DFT results

[r2SCAN meta-GGA] YCu₁₁Ga (C2/m): modulus of rigidity (G) = 48.5 GPa, Young's modulus (Y) = 130 GPa, Poisson's ratio ν = 0.34, ρ = 8.35 g/cm3, hydrostatic bulk modulus = 136 GPa, universal anisotropic index = 0.50
[r2SCAN meta-GGA] C15 ZrFe₂: modulus of rigidity (G) = 85 GPa, Young's modulus (Y) = 210 GPa [experiment: shear modulus = 75.6 GPa (C15 Laves, polycrystal, corrected for porosity, ultrasonic pulse-echo), Young's modulus = 186 GPa (polycrystal, sound velocities)]
[r2SCAN meta-GGA] RhGeSe (P2₁): modulus of rigidity (G) = 77.1 GPa, Young's modulus (Y) = 193 GPa, Poisson's ratio ν = 0.25, ρ = 7.88 g/cm3, hydrostatic bulk modulus = 129 GPa, universal anisotropic index = 0.42
[r2SCAN meta-GGA] La₄N₃F (Cmmm): modulus of rigidity (G) = 61 GPa, Young's modulus (Y) = 155 GPa
[r2SCAN meta-GGA] LiYSe₂ (R3̄m): modulus of rigidity (G) = 26.8 GPa, Young's modulus (Y) = 66.9 GPa, Poisson's ratio ν = 0.25, ρ = 4.54 g/cm3, hydrostatic bulk modulus = 43.2 GPa, universal anisotropic index = 0.64
[r2SCAN meta-GGA] Ba7Ti(BO3)6 (R-3): modulus of rigidity (G) = 30.4 GPa, Young's modulus (Y) = 79.4 GPa, Poisson's ratio ν = 0.31, ρ = 4.80 g/cm3, hydrostatic bulk modulus = 66.3 GPa, universal anisotropic index = 0.11
[r2SCAN meta-GGA] La3Ru (Pnma): modulus of rigidity (G) = 13 GPa, Young's modulus (Y) = 35 GPa
[r2SCAN meta-GGA] Eu₃Ga₅ (Cmcm): modulus of rigidity (G) = 36.7 GPa, Young's modulus (Y) = 88.8 GPa, Poisson's ratio ν = 0.21, ρ = 7.18 g/cm3, hydrostatic bulk modulus = 51.1 GPa, universal anisotropic index = 0.26